Computed values

NiCN2 (P63/mmc) by DFT-r2SCAN (remark: not the ground state; doubtful) => density 4.442 g/cm³, mean nearest-neighbour distance 1.440 Å, lattice parameter a 3.051 Å, unit-cell edge length c 9.157 Å, ⟨d⟩ from the Ni site to its 6 NNs 2.052 Å; vs experimental value: a = 3.153, c = 9.272 Å (293 K, diffraction)
CuGa₂LiS₂Se₂ (C2, #5) by DFT-HSE06 => density 4.287 g/cm³, mean nearest-neighbour distance 2.345 Å, lattice parameter a 7.835 Å, unit-cell edge length c 5.527 Å, angle between the a and c axes of the conventional cell 134.0 deg